Computed values

## CoAl2O4(100) covered by RuP2(101)
r2SCAN+rVV10 results
ideal work of separation: 2.20 J m-2
minimum interfacial distance: 1.64 Å
interface dipole: -1.11 eV

## bismuth tetroxide (C2/c)
HSE06 results
computed E_g^dir: 2.42 eV
bandgap calculated with spin–orbit coupling (SOC): 2.34 eV
computed lowest direct bandgap including spin-orbit interaction: 2.41 eV
experimental value: optical gap = 2.0 eV (at an unstated temperature), band gap = 2.0 eV (powder)

## Sr3FeSn2O9 (P-3m1)
r2SCAN results
mean Fe spin moment together with the spin it induces in its surroundings: 3.98 μ_B

## amorphous Zr0.8La0.2O1.9 on GaN
dielectric-dependent PBE0 results
remark: a learned potential made the glass
computed E_g of the dielectric: 5.706 eV

## Ti5TaSb2 (P-4m2)
r2SCAN results
absolute local spin moment on Ti including SOC: 0.62 μ_B
net spin moment with SOC: 4.40 μB per formula unit

## beta-zirconium nitride chloride, neutral N vacancy defect (v_N), N-rich
r2SCAN+rVV10 results
ΔE_f: 3.52 eV

## Mg2Co3O8 (P-1)
r2SCAN+U and HSE06 results
total (electronic + ionic) dielectric constant: 12.0

## NbNiGa (F-43m)
r2SCAN shifted to the HSE06 gap results
α at 589 nm (direct transitions only): 66 per μm
ideal PCE at 0.5 μm absorber thickness (direct transitions only): 1.6 %

## Ba8BiP4 (C2/m)
r2SCAN+rVV10 results
lateral contraction ratio ν: 0.35
density ρ: 3.80 g cm⁻³
K: 17.1 GPa

## Y6WO12 (R-3)
r2SCAN results
lattice thermal conductivity κ_a at 300 K from r2SCAN BTE calculations: 4.06 W/(m K)
BTE-calculated b-direction phonon thermal conductivity κ_ph at 300 K in r2SCAN: 4.06 W/(m K)
lattice thermal conductivity κ_L in the c direction at 300 K from the phonon BTE with the r2SCAN functional: 5.41 W/(m K)
Λ_50 at 300 K (phonon BTE, r2SCAN): 41.8 nm
lattice contribution to the thermal conductivity at 300 K (directional average, single isotope per element, r2SCAN + BTE): 4.51 W/(m K)
4ph scattering rate Γ_4ph normalised by the total rate for heat-carrying modes at 300 K (BTE with r2SCAN force constants): 8.7 %

## Zn2P4O12·8H2O (P-1)
HSE06 results
computed bandgap: 6.97 eV

## Ti3MoSi4 (Pmmm), Re replacing Mo (Re_Mo), substitution level 1/4
PBEsol results
ΔE_sub: 0.54 eV

## Mg2NF(001) covered by TiAl3(001)
r2SCAN+rVV10 results
minimum interfacial distance: 2.08 Å
interface dipole: 2.55 eV

## Ti3ZrC3 (Cmcm)
HSE06 results
computed bandgap: 0.00 eV

## double perovskite Gd2FeCrO6
r2SCAN+U results
remark: the magnetic order is undecided
maximum atomic magnetic moment μ_max: 6.85 μ_B
magnetic polarization J: 1.64 T
energy gain of the FM state over the most stable alternative spin configuration: -26 meV per magnetic atom

## Ra2InSbO6 (Fm-3m)
r2SCAN results
formation energy relative to the convex hull: 0.0 meV per atom
cohesive energy: 4.81 eV per atom
density ρ: 8.82 g cm⁻³
DFT+SOC formation energy: -2.312 eV per atom

## Cd3Sc3Sb3SeS2 (Cm)
r2SCAN results
remark: doubtful
m_h* (harmonic average over directions): 1.270 m₀

## Pt2Zn3Ge2 (P63/mmc)
r2SCAN results
L* (CIELAB colour): 82
CIELAB a*: 2
CIELAB b*: -2
CIELAB chroma C*: 3

## TiRuRhAl (F-43m)
r2SCAN with spin–orbit coupling results
remark: The undoped crystal's own electrons and holes change the coefficient by 10 μV/K or more up to 10¹⁹ per cm³ at 300 K, up to 10²⁰ at 600 K and up to 10²⁰ at 900 K, and the second set's often at heavier doping and lower temperature too. Those values, of which some even have their sign reversed, hang on the gap, and on giving electrons and holes the same relaxation time. HSE06 gives these bands a gap of 0.45 eV
intrinsic Seebeck coefficient at 300 K with DOS scattering: 103 μV K⁻¹
intrinsic Seebeck coefficient at 600 K with DOS scattering: 96 μV K⁻¹
intrinsic Seebeck coefficient at 900 K with DOS scattering: 90 μV K⁻¹

## Sr2SiTe2Se2 (P21/m)
r2SCAN+rVV10 results
Si-site V_zz: 0.57 ×10²¹ V/m²
EFG asymmetry (Si): 0.01
Se-site V_zz: 24.3 ×10²¹ V/m²
EFG asymmetry (Se): 0.06

## CsCaYI6 (P-31c)
r2SCAN+rVV10 results
average volume per atom: 49.2 Å^3/atom

## LAH (Pban)
HSE06 results
computed E_g^dir: 4.12 eV

## Ba3Ga2N4 (Pnna), (001) slab, top layer 3 Ba, then 2 N, from the bulk band edges
r2SCAN results
surface electron affinity χ: 0.03 eV

## MnTi3S8 (R-3m)
HSE06 results
computed bandgap: 0.40 eV

## Ca2Rh5B2Sb (P4/mbm)
r2SCAN results
number of 4d electrons per rhodium atom in filled states: 8.5
rhodium 4d band centre (filled states only, Fermi level at zero): -2.81 eV
number of 2p electrons per boron atom in filled states: 2.5
boron 2p band centre (filled states only, Fermi level at zero): -4.08 eV
number of 5s electrons per antimony atom in filled states: 1.5
antimony 5s band centre (filled states only, Fermi level at zero): -10.68 eV

## Li12PuN6 (R-3)
r2SCAN shifted to the HSE06 gap results
n(0): 2.31
ion-clamped dielectric constant: 5.32
refractive index at 589 nm: 2.50
optical birefringence (λ → ∞): 0.097
Δn at 589 nm: 0.160
photon energy at which the direct absorption coefficient reaches 1 μm⁻¹: 2.19 eV

## Cs3Ag2H4Br4F5 (P-42m), (213) surface
r2SCAN+rVV10 results
E_surf: 0.24 J m-2

## LaPt (Cmcm)
r2SCAN results
direction-averaged coefficient of linear thermal expansion (CLTE) at 300 K: 11.8 ppm/°C
electronic contribution to the thermal expansion coefficient: 0.1 ppm/°C
Grüneisen parameter γ at 300 K: 1.89
(∂P/∂T)_V at 300 K: 3.1 MPa/K
zero-point volume expansion: 0.22 % of volume

## Ba3La3YSe8 (R-3m)
r2SCAN+rVV10 results
barium 5d density of states at the Fermi energy per eV per barium atom: 0.50
lanthanum 5d density of states at the Fermi energy per eV per lanthanum atom: 0.78
lanthanum 4f density of states at the Fermi energy per eV per lanthanum atom: 0.099
yttrium 4d density of states at the Fermi energy per eV per yttrium atom: 0.26
selenium 4p density of states at the Fermi energy per eV per selenium atom: 0.037

## SrY3Ru (P63/mmc)
r2SCAN results
net magnetic moment μ: 0.18 μ_B/atom

## Ca3GaN (Pm-3m), neutral N vacancy defect (v_N), relative to the pure elements, supercell of 35 atoms
PBEsol results
ΔE_f: 1.70 eV

## ScPt3 (R-3m)
r2SCAN results
modulus of rigidity (G): 87 GPa
Young's modulus (Y): 229 GPa